Calculated properties

Sc5WRu6 in Cmmm, (010) surface, ending in 2 Sc over 2 Ru by DFT (r2SCAN) -> work function 4.0 eV
Cr3SnS8 in R-3m by DFT (r2SCAN) -> states at Fermi level with spin-orbit coupling 0.57 per eV per atom
CrCoAs in Pnma by r2SCAN + spin-orbit coupling -> orbital moments (spins along c, Co) 0.033 μB
lithium metagermanate in Cmc2_1, N replacing O, 4a site at x = 0, y = 0.37, z = 0.86, growth conditions giving the lowest defect formation energy by r2SCAN with HSE06 band edges (remark: further charges may be stable) -> formation energy with Fermi level in mid gap 2.25 eV
Cu3SnSe3S in Cm by DFT (r2SCAN) -> elastic constant (C11) 108 GPa, elastic constant (C12) 41.5 GPa, elastic constant (C13) 61.4 GPa, elastic constant (C22) 112 GPa, elastic constant (C23) 60.1 GPa, elastic constant (C33) 92.5 GPa
Mg30NiAlO32 in P4/mmm by r2SCAN+U -> field gradient Vzz (Ni) -20.1 ×10²¹ V/m², field gradient's asymmetry (Ni) 0.00, quadrupole coupling size (Ni) 78.8 MHz, highest NQR line (Ni) 39.4 MHz, field gradient Vzz (Al) -4.12 ×10²¹ V/m², field gradient's asymmetry (Al) 0.00
FrSi(P2O7)F in P21 by DFT (r2SCAN) -> energy above hull 0.0 meV/atom, density 4.12 g/cm³, formation energy with spin-orbit coupling -2.635 eV/atom
magnesium aluminate (100) on a nickel(100) substrate by r2SCAN+rVV10 (remark: this method missed its lab check) -> electronic permittivity of the film along the normal 2.94
Sc6CuSn2 in P-62m by DFT (r2SCAN) -> interband ε2 (3 eV) 9.6, interband ε2 (5 eV) 7.1
Y2IrInC in P4/mmm by DFT (r2SCAN) -> unscreened plasma energy of free electrons 5.11 eV, least unscreened plasma energy over polarisations 4.65 eV, lowest plasmon 7.51 eV, sunlight absorbed by an opaque piece 43 %, daylight through a 10 nm film 31 %, width of hyperbolic range 0.00 eV
BaBiAtO6 in P312 by DFT (r2SCAN) -> electron density of states mass 2.3 m_e, effective density of conduction states at 300 K 8.9e+19 per cm³, distance to the next conduction band 1.34 eV, hole mass 7.0 m_e, hole density of states mass 9.1 m_e, effective density of valence states at 300 K 6.8e+20 per cm³
CuTa2Sb3 in P-4m2, lattice fixed to that of CuZr2Sb3 by DFT (r2SCAN) -> lowest optical phonon at the zone centre (negative if imaginary) 72.48 cm⁻¹
amorphous Ge27Se73 by r2SCAN+rVV10 (remark: a learned potential made the glass) -> electronic dielectric constant 5.88, static dielectric constant 7.63
ScZr2Au3Al3 in Amm2, (001) biaxial strain, ε = -1% by MACE-MPA-0 (machine-learned potential) -> energy relative to the unstrained cell 2.011 meV/atom, mean in-plane stress, positive in tension -1.718 GPa
La3Ni4Zn2 in C2/m by DFT (r2SCAN) (remark: metallic, and in good metals electrons carry most of the heat) -> bulk over shear modulus 3.38, longitudinal sound speed 3.91 km/s, transverse sound speed 1.80 km/s, mean sound speed 2.03 km/s, Debye temperature 225 K, minimum lattice thermal conductivity 0.58 W/(m K)
Sb2Te(0001) on a SrSn(010) substrate by r2SCAN+rVV10 -> work of separation 0.87 J/m², shortest distance across 3.19 Å, contact potential 2.70 eV
Ti3NbGa2 in P-3m1 by DFT (r2SCAN) -> nearest neighbours (Ti–Ga) 2.63 Å, nearest neighbours (Ti–Nb) 2.71 Å
hafnium zirconate in Pc, complex of Al replacing Zr and Ta replacing Hf, ordered alloy by hybrid DFT (HSE06) (remark: some electrons of Al_Zr–Ta_Hf(-4) may be the host's own; some electrons of Ta_Hf(-3) may be the host's own) -> binding energy (positive if they attract) (Al_Zr(-1) + Ta_Hf(-3) → Al_Zr–Ta_Hf(-4)) -0.19 eV
Sc2ZrS in R3m by DFT (r2SCAN) -> field gradient Vzz (Zr) 7.14 ×10²¹ V/m², field gradient's asymmetry (Zr) 0.00, quadrupole coupling size (Zr) 30.4 MHz, highest NQR line (Zr) 9.11 MHz, field gradient Vzz (S) 1.67 ×10²¹ V/m², field gradient's asymmetry (S) 0.00
a-B0.554N0.446:H (8 at.% H, 2.849 g/cm3) by r2SCAN+rVV10 (remark: a learned potential made the glass) -> harmonic heat capacity (100 K) 0.104 J/(g K), harmonic heat capacity (150 K) 0.261 J/(g K), harmonic heat capacity (200 K) 0.453 J/(g K), harmonic heat capacity (250 K) 0.652 J/(g K), harmonic heat capacity (300 K) 0.841 J/(g K), harmonic heat capacity (400 K) 1.16 J/(g K)
CaZn2Sb2 in P-3m1, mobile electrons by r2SCAN + spin-orbit coupling (remark: The undoped crystal's own electrons and holes change the coefficient by 10 μV/K or more up to 10¹⁹ per cm³ at 300 K, up to 10¹⁹ at 600 K and up to 10²⁰ at 900 K, and the second set's often at heavier doping and lower temperature too. Those values hang on the overlap, and on giving electrons and holes the same relaxation time. r2SCAN can close a real gap. HSE06 gives these bands a gap of 0.27 eV) -> Seebeck coefficient at 600 K (doping 1e+18 per cm³) -87 μV/K, Seebeck coefficient at 600 K (doping 1e+19 per cm³) -124 μV/K, Seebeck coefficient at 600 K (doping 1e+20 per cm³) -144 μV/K, Seebeck coefficient at 600 K (doping 1e+21 per cm³) -54 μV/K
BiMnVO5 in P-1 by r2SCAN+U -> net moment 0.0 μB/atom
Sr2Zn2O2TeSe in P3m1, evaluated at temperature T = 300 K by DFT (r2SCAN) -> lattice thermal conductivity 4.0 W/(m K), isotopically pure lattice thermal conductivity 4.1 W/(m K), lattice thermal conductivity in 100 nm grains 2.9 W/(m K), lattice thermal diffusivity 2.3 mm²/s, isochoric heat capacity 1.71 MJ/(m³ K), heat capacity weighted anharmonic linewidth percent of frequency 1.5
rock-salt dysprosium monophosphide, mobile holes (h⁺) by r2SCAN + spin-orbit coupling (remark: The undoped crystal's own electrons and holes change the coefficient by 10 μV/K or more up to 10²⁰ per cm³ at 300 K, up to 10²¹ at 600 K and up to 10²¹ at 900 K, and the second set's often at heavier doping and lower temperature too. Those values, of which some even have their sign reversed, hang on the overlap, and on giving electrons and holes the same relaxation time. r2SCAN can close a real gap. In the DFT code and without spin-orbit coupling, HSE06 gives these bands no gap) -> Seebeck coefficient at 600 K (doping 1e+18 per cm³) -9 μV/K, Seebeck coefficient at 600 K (doping 1e+19 per cm³) -8 μV/K, Seebeck coefficient at 600 K (doping 1e+20 per cm³) -6 μV/K, Seebeck coefficient at 600 K (doping 1e+21 per cm³) 21 μV/K
Ta2Co2AlBi in I-42d by SevenNet-0 (machine-learned potential) -> energy of formation -0.1 eV/atom
SrAgI5Br in P1 by PET-OMAD-S (machine-learned potential) -> lowest optical phonon at the zone centre (negative if imaginary) 21.32 cm⁻¹
lanthanum(III) tungstate in C2/c, mobile electrons by HSE06 + spin-orbit coupling -> Seebeck coefficient at 300 K (doping 1e+18 per cm³) -574 μV/K, Seebeck coefficient at 300 K (doping 1e+19 per cm³) -376 μV/K, Seebeck coefficient at 300 K (doping 1e+20 per cm³) -188 μV/K, Seebeck coefficient at 300 K (doping 1e+21 per cm³) -46 μV/K
VNiPt2 in P4/mmm by r2SCAN+rVV10 -> volume 13 Å³/atom
Hf3S2Se3Te in Cm by r2SCAN+D3(BJ) -> density 7.043 g/cm³, mean distance to the nearest neighbour 2.622 Å, lattice constant a 18.93 Å, lattice constant b 3.649 Å, lattice constant c 6.918 Å, β of the conventional cell 107.9 °
Zr2VPdN in P4/mmm by DFT (r2SCAN) -> states at the Fermi level per eV per atom of its element (Zr 4d) 0.43, states at the Fermi level per eV per atom of its element (V 3d) 0.22, states at the Fermi level per eV per atom of its element (Pd 4d) 0.20, states at the Fermi level per eV per atom of its element (N 2p) 0.016
β-BiB3O6 in P21/c by DFT (r2SCAN) -> electronic permittivity 3.60, ionic permittivity 11.8, refractive index 1.90, birefringence 0.076, reflectance below the gap 0.096, electronic polarisability 11.5 Å³ per formula unit; vs experiment: BiB3O6 (C2): refractive index = 1.9518 (at 589 nm, greatest principal value); BiB3O6 (monoclinic, C2): electronic permittivity = 2.9 (single crystal, along b, 300 K, polarized IR reflectivity)
Sc3Zr2N4 in R-3m by DFT (r2SCAN) -> reflectance (450 nm) 35 %, reflectance (550 nm) 62 %, reflectance (633 nm) 63 %, reflectance (650 nm) 63 %